Calculated properties

- tetragonal tin disulfide (I4̄2d, #122): G0W0 with spin-orbit coupling calculated Eg 3.17 eV; vs measured: SnS2 (P-3m1): band gap = 2.1 eV (n-type)
- spinel CuRh₂S₄: HSE06 calculated Eg 0.00 eV; vs measured: band gap = 0 eV (a metal, no gap)
- BP (P42/mnm): AM05 calculated Eg 0.31 eV; vs measured: BP (sphalerite): band gap = 2.1 eV (298 K, approximate)
- orthorhombic AlCuZr (Imma, #74), +3% strain along [010], no Poisson relaxation: r²SCAN calculated Eg 0.00 eV
- tetragonal NbO₆Sr₂Zr (P4/mmm, #123): HSE06 calculated Eg 0.00 eV
- CoCu4Al5 (C2/m): HSE06 calculated Eg 0.00 eV
- orthorhombic PdRu₆Ta₅ (Immm, #71): r²SCAN calculated Eg 0.00 eV
- tetragonal AgLa₅Se₈ (I4̄, #82): HSE06 calculated Eg 2.15 eV